Calculated properties

Be₂AlB₂ [#164] by r2SCAN => E_form 0.34 eV/atom
KNa2As [Pmmn] by r²SCAN+rVV10 => magnetic moment per atom 0.00 Bohr magnetons per atom
zinc-blende BeO by HSE06 => calculated E_g 8.70 eV; vs experiment: BeO (P63mc): band gap 10.4 eV
LiSm(CO₃)₂ [#148] by HSE06 (remark: 4f levels left out) => calculated E_g 6.35 eV
ordered In₀.₅Ga₀.₅S [#31] by r²SCAN, of the electrons alone, at long wavelengths => double refraction 0.442, refractive index (RI) 2.840
shandite-type Ni₃Sn₂S₂, P = 5 GPa by r2SCAN => atomic volume 15.4 Å^3/atom; vs experiment: Ni3Sn2S2 (R-3m) at ambient pressure: volume 16.19 Å³/atom (diffraction)
SrPrCrO₄ [#107] by r²SCAN+U => atomic volume 13.1 Å^3/atom
CoO₂ [#122] by r²SCAN+U => atomic volume 19.1 Å^3/atom; vs experiment: CoO2 (Cm): volume 10.12 Å³/atom (diffraction)
CuRuF₈ [#2] by r2SCAN => maximum on-site magnetic moment 1.50 Bohr magnetons, spontaneous magnetization 0.00 T, magnetic energy difference ΔE = E_other − E_FM (lowest-energy other order) -11 meV per magnetic atom
TiSb2 [I4/mcm] by r2SCAN (remark: doubtful: it includes the strain energy of another functional's geometry) => E_form -0.41 eV/atom
PbF₂ [#129] by PBE => ρ 8.28 g cm⁻³, E_hull (compound itself excluded from the hull) 60 meV atom⁻¹, cohesive energy (E_coh) 4.06 eV/atom; vs experiment: PbF2 (PbCl2 type, Pnma): cohesive energy 244.2 kcal/mol; PbF2 (phase not stated): density 8.37 g/cm³ (given as specific gravity)
ZrTaC2 [P4/mmm] by PET-OMat-S (machine-learned potential) => K_0 266 GPa
Li₃Ca₂SbO₆ [#12] by r²SCAN+rVV10 => E_form -2.44 eV/atom
calcite-type InBO₃ [#167] by mBJ => calculated E_g 4.97 eV; vs experiment: band gap 5.3 eV (calcite type, powder)
Ba₃Li [#225] by PBE => density of states within about 0.4 eV of the Fermi energy 1.547 states/eV per atom
RhCuAl₂ [#225] by LDA (remark: without LO-TO splitting) => highest Γ-point phonon frequency 318 cm^-1
La₃PbTe₄ [#221] by PBEsol => S-wave velocity of the polycrystalline material 1.757 km/s, Debye temperature from elastic wave velocities 182.5 K
ordered Mg₀.₅Zn₀.₅O [#187], uniaxially strained by -1% along [1-100] by PBEsol => lowest optical phonon frequency at Γ (imaginary shown as negative) 194.7 cm^-1
Li2Sr3Fe4O11 [Cmmm] by r²SCAN+U (remark: the magnetic order is undecided) => maximum on-site magnetic moment 3.74 Bohr magnetons, spontaneous magnetization 0.00 T, magnitude of the spin polarization at the Fermi level 0.0 %, magnetic energy difference ΔE = E_other − E_FM (lowest-energy other order) -51 meV per magnetic atom
Cs₂BaBr₄ [#122] by PBE => calculated smallest direct gap 4.18 eV
LaW3O9 [P4/mmm] by r2SCAN => E_form -2.54 eV/atom
ZnSiPAs [#160], (11-20) slab, 5.8 Å thick by PBE+D3 => surface electron affinity 4.93 eV
LiCuS₄ [#10] by r2SCAN => E_hull (compound itself excluded from the hull) 48 meV atom⁻¹, N(E_F) 0.42 per eV per atom
TaAl3 [I4/mmm], on the lattice of VAl3 by PBEsol => average nearest-neighbor distance 2.644 Å, average distance from the Ta site to its 12 nearest neighbors 2.737 Å